Calculated properties

## orthorhombic CrVNb [No. 74]
PBEsol+DMFT at 600 K with a fixed double counting results
DMFT magnetic-ion character of the band-edge states (lesser of the two edge values, 0 if there is no gap or a broad band defines it): 0.00 %
mean persistent Cr moment (DMFT): 0.11 μ_B

## monoclinic WCa3O6 [No. 12], +3% uniaxial strain parallel to [100]
DFT-HSE06 results
theoretical bandgap: 4.54 eV
experimental value: unstrained WCa3O6 (P21/c): band gap 3.6 eV (powder, diffuse reflectance)